Calculated properties

formula & space group & system & method & remark & result & observed \\
\hline
Cd2HgZn2S5 & R3m & - & MACE-MPA-0 (machine-learned potential) & - & lowest optical-branch frequency at the BZ center (negative for an imaginary mode) 25.37 cm-1 & - \\
brownmillerite-type Ca2FeGaO5 & - & at T = 300 K & r²SCAN+U & - & frequency at 50% cumulative lattice thermal conductivity 60 cm-1; frequency at 90% cumulative lattice thermal conductivity 263 cm-1 & - \\
Ge2O3Rb2 & I213 & - & r²SCAN shifted to the HSE06 gap & - & refractive index extrapolated to infinite wavelength 1.96; optical dielectric constant 3.85; refractive index n (λ = 589 nm) 2.08; direct absorption onset at α = 1 μm⁻¹ 2.58 eV; theoretical blueshift of the absorption onset from the bandgap 0.03 eV; direct absorption onset at α = 10 μm⁻¹ 3.45 eV & - \\
La6O12W & R-3 & - & r²SCANh & - & atomic volume 16.0 Å³/atom & - \\
AgHf2LaO12Sr2Zr2 & P1 & temperature: 300 & Boltzmann equation in PET-MAD, on a structure that the potential relaxed and DFT didn't & - & wave-like tunneling fraction of κ_L at 300 K from the Boltzmann transport equation with a machine learning potential 33.60 %; four-phonon scattering fraction for heat-carrying phonons at 300 K (BTE, MLIP) 8.4 %; phonon mean free path at 50% cumulative lattice thermal conductivity at 300 K (BTE, machine-learning potential) 3.4 nm; κ_L along a at 300 K (MLIP, BTE) 1.94 W m-1 K-1; κ_L along b at 300 K (BTE, MLIP) 1.92 W m-1 K-1; c-axis lattice thermal conductivity at 300 K from the Boltzmann transport equation with a machine-learned potential 1.96 W m-1 K-1 & - \\
CaIn4Ni2Y & Amm2 & - & DFT-r2SCAN & - & CIE L* 78; a* value -1; CIELAB b* 3; CIELAB chroma C* 3 & - \\
Mg2O6TeZn & R3 & - & DFT-r2SCAN & - & r²SCAN energy gap without spin-orbit interaction 2.99 eV & - \\
β-magnesium molybdate & C2/m & beryllium in an interstitial position (Be(i)) & r²SCAN, against HSE06's band edges & - & defect acceptor level above the valence band edge 4.55 eV; trap depth of the deepest defect level, relative to the nearest band edge 2.16 eV & - \\
tetragonal YSi2 (001) grown on tetragonal TaAs (001) & - & - & r²SCAN+rVV10 & - & minimum interfacial distance 2.47 Å & - \\
LiNbO3-type O3PbZn & - & - & HSE06+SOC & - & intrinsic S_aa(900 K) -564 μV/K; thermopower S (undoped, c direction, 900 K) -576 μV/K & - \\
O6Sn2Ti & P42/mnm & - & DFT-r2SCAN & - & EFG tensor eigenvalue V_zz for Ti 2.64 ×10²¹ V/m²; (V_xx − V_yy)/V_zz at the Ti site 0.46; size of the Ti NMR quadrupolar coupling C_Q 15.8 MHz; frequency of the uppermost Ti NQR line 3.31 MHz; EFG tensor eigenvalue V_zz for Sn 4.55 ×10²¹ V/m²; (V_xx − V_yy)/V_zz at the Sn site 0.69 & - \\
half-Heusler ZrCoSb & F-43m & - & HSEsol & - & bulk modulus B_0 163 GPa & bulk modulus = 135 GPa \\
thenardite-type cadmium orthosilicate & - & - & rVV10, Reuss's bound, as under hydrostatic pressure & - & bulk modulus B_0 112 GPa & bulk modulus = 119.2 GPa (single crystal, 298 K, single-crystal X-ray diffraction in a diamond-anvil cell to 9.51 GPa) \\
BaGa2I6 & R3 & - & HSE06+D3 & - & theoretical E_gap 3.41 eV & - \\
Mg2PN3 & Cmc21 & - & DFT-r2SCAN & - & highest linear electro-optical (Pockels) coefficient 1.38 pm/V; largest EO figure of merit n³r 11.2 pm/V; maximum n³r/ε with ε along the applied field 0.87 pm/V & - \\
GaAs (gallium arsenide) & - & K(i) diffusion, q=+1 & DFT-r2SCAN & - & migration barrier in all three dimensions 1.36 eV & - \\
C4HfNb2Sc & R3m & - & DFT-r2SCAN & - & EFG tensor eigenvalue V_zz for Sc 0.31 ×10²¹ V/m²; (V_xx − V_yy)/V_zz at the Sc site 0.00; size of the Sc NMR quadrupolar coupling C_Q 1.63 MHz; frequency of the uppermost Sc NQR line 0.349 MHz; EFG tensor eigenvalue V_zz for Hf 5.02 ×10²¹ V/m²; (V_xx − V_yy)/V_zz at the Hf site 0.00 & - \\
C7H9LiO9S & P-1 & - & r²SCAN+rVV10 shifted to the HSE06 gap & - & refractive index n_a at 589 nm 1.54; refractive index for 589 nm light polarised at an angle of 48° to the b-axis 1.81; RI at 589 nm (35° from the c axis) 1.93 & - \\
BaAl4O7 & C2/c & - & DFT-r2SCAN & - & convex hull distance ΔE_hull 17 meV per atom; cohesive energy (E_coh) 6.33 eV atom⁻¹; calculated density 3.58 g/cm3 & - \\
Cd4Te3S & Pmn21 & S on Cd's site, site 2a at 0 0.83 0.46 & DD-RSH-CAM & - & (2+/+) defect level above the top of the valence band 0.02 eV; (2+/+) defect level below the bottom of the conduction band 2.03 eV; (+/0) defect level above the top of the valence band 0.48 eV; (+/0) defect level below the bottom of the conduction band 1.57 eV; (0/2−) defect level above the top of the valence band 1.40 eV; (0/2−) defect level below the bottom of the conduction band 0.65 eV & - \\
NO3PSr2 & Pnma & strontium vacancy (V(Sr)), multiplicity 4, Wyckoff letter c, fractional position 0.16, 0.25, 0.58 & r²SCAN with HSE06 band edges & - & luminescence band width at 300 K for capture of an electron by the defect with charge -1 0.74 eV & - \\
Co2Mn4NiPd & Amm2 & - & DFT-PBEsol & doubtful: the cells may differ in a second way, such as a distortion that only some of them made, so their differences needn't come from the stated change & average of the 12 shortest interatomic distances from the Mn site 2.637 Å & - \\
CsCu2Sc3Te6 & C2/m & holes & HSE06+SOC & - & S (300 K, doping 1e+18 cm⁻³) 345 μV/K; S (300 K, doping 1e+19 cm⁻³) 163 μV/K; S (300 K, doping 1e+20 cm⁻³) 49 μV/K & - \\
wurtzite InSb & P63mc & +1.5% uniaxial strain along [0001] & r²SCAN+D4+SOC & - & atomic volume 35.1 Å³/atom & unstrained InSb (F-43m): volume = 33.85 Å³/atom (diffraction) \\
ClCuH3N & I213 & neutral chlorine vacancy (V(Cl)), 48-atom supercell, elemental reference states & DFT-PBEsol & - & formation energy E_f 3.90 eV & - \\
MoOBr2 & C2/c & - & r²SCAN+U+rVV10 & - & maximum spin polarization of the current over all directions 0.00 %; largest altermagnetic splitting between spin-up and spin-down bands 0.00 eV; mean altermagnetic spin-splitting energy ⟨ΔE⟩ 0.000 eV; energy of the lowest non-altermagnetic order relative to the lowest altermagnetic order -5.8 meV per magnetic atom & - \\
B2Cs2Ga2O7 & P21/c & - & r²SCAN shifted to the HSE06 gap & - & refractive index extrapolated to infinite wavelength 1.63; optical dielectric constant 2.65; refractive index n (λ = 589 nm) 1.64; static electronic birefringence 0.014; birefringence at 589 nm 0.015; Abbe number V_d 60 & - \\
CdNa2O4Si & I-4 & - & DFT-r2SCAN & - & Cd 4d electron count per atom (filled states) 9.9; VBM-referenced center of mass of the occupied Cd 4d partial DOS -6.28 eV; Si 3p electron count per atom (filled states) 0.9; VBM-referenced center of mass of the occupied Si 3p partial DOS -3.28 eV; O 2p electron count per atom (filled states) 5.3; VBM-referenced center of mass of the occupied O 2p partial DOS -1.90 eV & - \\
As6Ga5In & P3m1 & - & DFT-PBEsol & - & lowest optical-branch frequency at the BZ center (negative for an imaginary mode) 33.22 cm-1 & - \\
cubic HoTl (111) grown on tetragonal GeO2 (101) & - & - & r²SCAN+rVV10 & - & minimum interfacial distance 2.08 Å & - \\
Sr4RhO6 & R-3c & - & DFT-r2SCAN & - & bulk modulus B_0 105 GPa & - \\
HgMgSe2 & R3m & - & r²SCAN+SOC & The undoped crystal's own electrons and holes change the coefficient by 10 μV/K or more up to 10¹⁸ per cm³ at 600 K and up to 10¹⁹ at 900 K, and the second set's often at heavier doping and lower temperature too. Those values, of which some even have their sign reversed, hang on the gap, and on giving electrons and holes the same relaxation time. r2SCAN usually makes a gap too narrow. HSE06 gives these bands a gap of 1.00 eV & ratio of electrical conductivity to relaxation time at 300 K without doping 1.3e-05 ×10¹⁸ per Ω m s; ratio of electrical conductivity to relaxation time at 600 K without doping 0.013 ×10¹⁸ per Ω m s; ratio of electrical conductivity to relaxation time at 900 K without doping 0.16 ×10¹⁸ per Ω m s & - \\